| compound | symmetry | case | functional | remark | result | experiment |
|---|---|---|---|---|---|---|
| hexagonal Mn3Sn | P63/mmc | neutral Sn vacancy, Sn-rich | r²SCAN | ends as Mn on Sn's site beside a vacancy of Mn | ΔE$_{f}$ without atomic relaxation 2.81 eV; net magnetic moment change Δμ 0.6 μB | - |
| NaUO2(BO3) | Pbcm | - | r2SCAN+SOC | - | SOC-induced valence-band spin splitting 0.00 meV; VB spin-splitting coefficient α 0.00 eV Å; magnitude of the conduction-band spin splitting 0.00 meV; spin-splitting parameter α of the conduction band 0.00 eV Å | - |
| rhombohedral Na$_{2}$LaAtO$_{6}$ | R$\bar{3}$, no. 148 | - | r2SCAN shifted to the HSE06 gap | - | optical absorption edge at 1 μm⁻¹ (direct transitions only) 3.08 eV; calculated absorption onset energy minus bandgap 0.31 eV; optical absorption edge at 10 μm⁻¹ (direct transitions only) 3.42 eV; optical absorption coefficient for vertical transitions at a wavelength of 589 nm 0.00 per μm; limiting efficiency of a 0.5-micrometre-thick solar cell based on the direct absorption spectrum 3.3 % | - |
| monoclinic Rb$_{2}$Ba$_{3}$I$_{8}$ | C2/m, no. 12 | - | r2SCAN+rVV10 | - | incompressibility 10 GPa | - |
| hexagonal ScAlCO | P6$_{3}$mc, no. 186 | - | r²SCAN | - | CBM effective mass 0.65 m_e | - |
| triclinic Li$_{2}$C$_{6}$H$_{4}$O$_{8}$S$_{2}$·2H$_{2}$O | P$\bar{1}$, no. 2 | - | r2SCAN+rVV10 | - | C$_{11}$ 44.5 GPa; C$_{12}$ 23.7 GPa; C$_{13}$ 22.9 GPa; C$_{22}$ 45.1 GPa; C$_{23}$ 13.5 GPa; C$_{33}$ 82.1 GPa | - |
| tetragonal Zr$_{4}$FeZn$_{3}$ | P4/mmm, no. 123 | - | r²SCAN | - | EFG V$_{zz}$ (Fe) -0.62 ×10²¹ V/m²; η of the EFG at Fe 0.00 | - |
| Pt2HfGe | Cmcm | - | r²SCAN | - | atomic volume 16.6 Å3/atom | - |
| rhombohedral PbGe$_{3}$Te$_{4}$ | R3m, no. 160 | - | HSE | - | lattice parameter along the a axis 8.574 Å; lattice parameter c 11.48 Å; mass density 6.378 g/cc; average nearest-neighbor distance 2.849 Å; d$_{min}$(Pb–first shell) 3.053 Å; d$_{max}$ from Pb to its first coordination shell 3.221 Å | - |
| monoclinic Ag$_{2}$CuRhF$_{6}$ | P2$_{1}$/c, no. 14 | - | r²SCAN | - | average QTAIM atomic volume of Ag 18.1 Å^3; average QTAIM atomic volume of Cu 9.9 Å^3; average QTAIM atomic volume of Rh 12.2 Å^3; average QTAIM atomic volume of F 11.7 Å^3 | - |
| 2H-CuAlO$_{2}$ | - | - | the study of doping limits (r2SCAN, against HSE06's band edges) | - | E$_{C}$ − E$_{F}$ at the n-type doping limit 1.27 eV; p-type doping limit relative to the valence band maximum -1.50 eV; lower of the two doping limits, each measured into the gap from its band edge -1.50 eV | - |
| Ca2Zn5Ga | Cmcm | - | r²SCAN | - | bare intraband plasma frequency ħω_p 4.17 eV; smallest eigenvalue of the unscreened plasma frequency tensor 3.41 eV; lowest-energy plasmon 12.13 eV; plasmonic FOM (−Re ε/Im ε) at 633 nm 0.82; solar absorptance α$_{s}$ (opaque) 29 %; light transmittance τ$_{v}$ of a 10 nm layer 29 % | - |
| monoclinic CuVO(SeO$_{3}$)$_{2}$ | P2$_{1}$/c, no. 14 | - | r2SCAN+rVV10 | - | atomic volume 13.0 Å3/atom | volume 13.36 Å³/atom (diffraction) |
| tetragonal Sr$_{2}$BeGe$_{2}$O$_{7}$ | P$\bar{4}$2$_{1}$m, no. 113 | - | HSE | - | calculated band gap E$_{g}$ 5.59 eV | - |
| trigonal Fe$_{5}$Sn | P$\bar{3}$m1, no. 164 | - | r²SCAN | - | atomic volume 13.1 Å3/atom | - |
| Mg8Au2In3 | Cmmm | - | r²SCAN | - | calculated band gap E$_{g}$ 0.00 eV | - |